DFT results

r2SCAN predicts that Cu2ZnSnS4 (Ama2) has a lattice parameter along the a axis of 7.668 Å, a unit-cell edge length b of 7.721 Å, a c of 10.80 Å, a ρ$_{calc}$ of 4.565 g/cm^3, an average nearest-neighbour interatomic distance of 2.303 Å and a shortest S–neighbor distance in the first coordination shell of 2.237 Å. In experiments on Cu2ZnSnS4 (I-4), the density is 4.404 g/cm³ (single crystal).
PBEsol predicts that Co2Ni3Cu2Al7 (Amm2) has a lattice parameter along the a axis of 2.854 Å, a unit-cell edge length b of 4.075 Å, a c of 28.65 Å, a ρ$_{calc}$ of 6.080 g/cm^3, an average nearest-neighbour interatomic distance of 2.464 Å and an average distance between Co and its 8 nearest neighbours of 2.467 Å.
r2SCAN predicts that As4 Be1 Cd1 Ge2 (I$\bar{4}$) has a lattice parameter along the a axis of 5.660 Å, a c of 11.20 Å, a ρ$_{calc}$ of 5.240 g/cm^3 and an average nearest-neighbour interatomic distance of 2.373 Å.
r2SCAN predicts that ordered Cd$_{0.75}$Hg$_{0.25}$TlCl (I$\bar{4}$2m) (-1.2% (001) biaxial strain) has a lattice parameter along the a axis of 6.092 Å, a c of 18.97 Å, a ρ$_{calc}$ of 7.062 g/cm^3, an average nearest-neighbour interatomic distance of 3.020 Å, a shortest Hg–neighbor distance in the first coordination shell of 3.046 Å and a first-shell Hg bond distance (max.) of 3.046 Å.
PBE gives enargite-type Cu$_{3}$PS$_{4}$ a lattice parameter along the a axis of 7.291 Å, a unit-cell edge length b of 6.354 Å and a c of 6.089 Å. In the lab, it shows a = 7.289, b = 6.334, c = 6.083 Å (single crystal, 296 K, single-crystal XRD, on the paper's own axes).
r2SCAN gives ordered In$_{0.2}$Ga$_{0.4}$Al$_{0.4}$As (Imm2) a lattice parameter along the a axis of 4.069 Å, a unit-cell edge length b of 20.38 Å, a c of 5.746 Å, a ρ$_{calc}$ of 4.758 g/cm^3 and an average nearest-neighbour interatomic distance of 2.470 Å.
PBE gives Bi1 Cl1 Te1 (P6$_{3}$mc) a lattice parameter along the a axis of 4.305 Å and a c of 13.983 Å. Experimentally, it has a = 4.245, c = 12.399 Å (hexagonal layered low-pressure phase, single crystal, single-crystal XRD).
r2SCAN predicts that Ge4 Ir1 Ni1 Zr2 (Pm) (under uniaxial strain of -1.5% in the [001] direction) has a lattice parameter along the a axis of 5.863 Å, a unit-cell edge length b of 3.792 Å, a c of 6.210 Å, a ρ$_{calc}$ of 8.707 g/cm^3, an average nearest-neighbour interatomic distance of 2.506 Å and a shortest Ni–neighbor distance in the first coordination shell of 2.420 Å.
r2SCAN predicts that Cr1 V1 W1 (I4mm) has a lattice parameter along the a axis of 2.993 Å, a c of 9.008 Å, a ρ$_{calc}$ of 11.80 g/cm^3 and an average nearest-neighbour interatomic distance of 2.562 Å.
r2SCAN gives Si substituting for Sb (next to 3 Al and 1 Ga) in Ga3Al5As6Sb2 (Cm) (1 in 6) a lattice parameter along the a axis of 7.051 Å, a unit-cell edge length b of 4.072 Å, a c of 26.96 Å, a ⟨d$_{NN}$⟩ (dopant site, 4-fold coordination) of 2.397 Å and a volumetric strain based on volume per atom of -1.240 %.
r2SCAN gives fergusonite LuNbO$_{4}$ (under uniaxial strain of +2.4% in the [100] direction) a lattice parameter along the a axis of 7.183 Å, a unit-cell edge length b of 10.81 Å, a c of 5.102 Å, a ρ$_{calc}$ of 7.714 g/cm^3, an average nearest-neighbour interatomic distance of 1.944 Å and a shortest Lu–neighbor distance in the first coordination shell of 2.286 Å. In the lab, LuNbO4 (C2/c) shows a = 6.981, b = 10.827, c = 5.041 Å (single crystal, single-crystal X-ray diffraction, on the paper's own axes).
r2SCAN predicts that O substituting for N in antiferroelectric NaCN (Pmmn) (sublattice concentration 1/16) has a lattice parameter along the a axis of 3.600 Å, a unit-cell edge length b of 5.410 Å, a c of 4.838 Å, a mean nearest-neighbor distance d$_{NN}$ of the dopant site of 1.216 Å and a volumetric strain based on volume per atom of -0.159 %.
r2SCAN gives As3 Ba1 (C2/m) (-0.8% (001) biaxial strain) a lattice parameter along the a axis of 10.14 Å, a unit-cell edge length b of 7.776 Å, a c of 6.131 Å, a ρ$_{calc}$ of 5.409 g/cm^3, an average nearest-neighbour interatomic distance of 2.653 Å and a shortest Ba–neighbor distance in the first coordination shell of 3.265 Å. In experiments on As3 Ba1 (C2/m), a = 10.162 Å (quoted crystal data, on the paper's own axes).
r2SCAN predicts that Cu1 N2 Na5 (I4/mmm) has a lattice parameter along the a axis of 6.710 Å, a c of 8.165 Å, a ρ$_{calc}$ of 1.865 g/cm^3, an average nearest-neighbour interatomic distance of 2.162 Å, a shortest Na–neighbor distance in the first coordination shell of 2.238 Å and a first-shell Na bond distance (max.) of 2.381 Å.
PBEsol gives monoclinic KClO$_{3}$ (P2$_{1}$/m) a lattice parameter along the a axis of 4.635 Å, a unit-cell edge length b of 5.607 Å, a c of 7.097 Å and a unit-cell angle β of 109.23 degrees. Measurements on KClO3 (P21/m) find a = 4.657, b = 5.591, c = 7.099 Å (single crystal, single-crystal X-ray diffraction, on the paper's own axes).
HSE06 predicts that Se substituting for S in galena (PbS) (Fm$\bar{3}$m) (x_Se = 3.7%) has a lattice parameter along the a axis of 5.976 Å, a ⟨d$_{NN}$⟩ (dopant site, 6-fold coordination) of 3.040 Å and a volumetric strain based on volume per atom of 0.380 %.
HSE06 gives Al1 Li1 O2 (P6$_{3}$/mmc) (P = 4 GPa) a lattice parameter along the a axis of 2.835 Å, a c of 10.83 Å, a ρ$_{calc}$ of 2.904 g/cm^3, an average nearest-neighbour interatomic distance of 1.774 Å, a shortest O–neighbor distance in the first coordination shell of 1.729 Å and a first-shell O bond distance (max.) of 1.907 Å. Experimentally, Al1 Li1 O2 (γ, P41212) at ambient pressure has a density of 2.55 g/cm³.
r2SCAN predicts that Ca2 Co2 N1 Si1 (Immm) (-1% (010) biaxial strain) has a lattice parameter along the a axis of 3.694 Å, a unit-cell edge length b of 6.047 Å, a c of 8.712 Å, a ρ$_{calc}$ of 4.098 g/cm^3, an average nearest-neighbour interatomic distance of 2.072 Å and a shortest Si–neighbor distance in the first coordination shell of 2.244 Å.
vdW-DF3-opt2 predicts that rutile IrO$_{2}$ has a lattice parameter along the a axis of 4.496 Å and a c of 3.175 Å. In experiments on it, a = 4.49, c = 3.14 Å (rutile).
PBEsol predicts that B2 PdAl has a lattice parameter along the a axis of 3.042 Å. In the lab, PdAl (Pm-3m) shows a = 3.036 Å (CsCl type, high-temperature phase).
r2SCAN gives Cr substituting for Ti in orthorhombic perovskite BaTiO$_{3}$ (sublattice concentration 1/8) a lattice parameter along the a axis of 3.952 Å, a unit-cell edge length b of 5.702 Å, a c of 5.736 Å, a ⟨d$_{NN}$⟩ (dopant site, 6-fold coordination) of 1.985 Å and a volumetric strain based on volume per atom of -0.739 %.
HSE06 predicts that Ba2 S3 Zn1 (Pnma) has a lattice parameter along the a axis of 12.07 Å, a unit-cell edge length b of 4.218 Å, a c of 12.67 Å, a ρ$_{calc}$ of 4.491 g/cm^3 and an average nearest-neighbour interatomic distance of 2.631 Å. In the lab, it shows a = 12.05, b = 4.21, c = 12.65 Å (diffraction, on the paper's own axes) and a density of 4.52 g/cm³ (orthorhombic, calculated from lattice parameters).
HSE06 predicts that B1 S3 Y1 (C2/m) (+1.5% (001) biaxial strain) has a lattice parameter along the a axis of 10.89 Å, a unit-cell edge length b of 8.168 Å, a c of 4.132 Å, a ρ$_{calc}$ of 3.544 g/cm^3, an average nearest-neighbour interatomic distance of 2.092 Å and a shortest Y–neighbor distance in the first coordination shell of 2.777 Å.
PBEsol predicts that B2 Co1 Fe1 (Amm2) (biaxially strained by +2% in the ordered crystal's own (100) plane) has a lattice parameter along the a axis of 2.937 Å, a unit-cell edge length b of 2.887 Å and a c of 7.401 Å.
PBE+U gives Ag1 Ni3 O4 (Fm$\bar{3}$m) a lattice parameter along the a axis of 9.371 Å.
HSEsol predicts that Cu3 Sb1 Se3 (Pnma) has a lattice parameter along the a axis of 7.948 Å, a unit-cell edge length b of 10.531 Å and a c of 6.768 Å. As measured, it has a = 7.987, b = 10.614, c = 6.837 Å (diffraction, on the paper's own axes).
HSEsol predicts that MnGa4 (Im-3m) has a lattice parameter along the a axis of 5.576 Å. Experimentally, MnGa4 (Im-3m) has a = 5.596 Å (cubic PtHg4 type, 300 K, powder X-ray diffraction).
r2SCAN gives Au substituting for Pd (8-fold site) in Ba1 Ga4 Pd3 (P4/mmm) (x_Au = 16.7%) (remark: doubtful: the k-mesh, or the interpolation on it, may be too coarse) a lattice parameter along the a axis of 4.402 Å and a c of 8.384 Å.
r2SCAN+D3 predicts that rock-salt YSb (Fm-3m) has a lattice parameter along the a axis of 6.174 Å. As measured, it has a = 6.163 Å (rock salt, powder XRD refinement).
HSE06 predicts that Zn substituting for Bi in Rb2LaBiSe4 (P2/m) (1 in 4) has a lattice parameter along the a axis of 7.596 Å, a unit-cell edge length b of 4.426 Å, a c of 8.338 Å, a ⟨d$_{NN}$⟩ (dopant site, 6-fold coordination) of 2.938 Å and a volumetric strain based on volume per atom of 0.358 %.
r2SCAN gives La substituting for Ti in Cu3Au-type TiIr$_{3}$ (sublattice concentration 1/8) a lattice parameter along the a axis of 3.894 Å, a ⟨d$_{NN}$⟩ (dopant site, 12-fold coordination) of 2.867 Å and a volumetric strain based on volume per atom of 2.837 %.
r2SCAN predicts that Cu2 Hg1 Se2 Sn1 Te2 (P1) (P1 atomic arrangement with 67% mixed pairs) has a lattice parameter along the a axis of 6.026 Å, a unit-cell edge length b of 6.015 Å, a c of 7.394 Å, a ρ$_{calc}$ of 6.514 g/cm^3 and an average nearest-neighbour interatomic distance of 2.514 Å.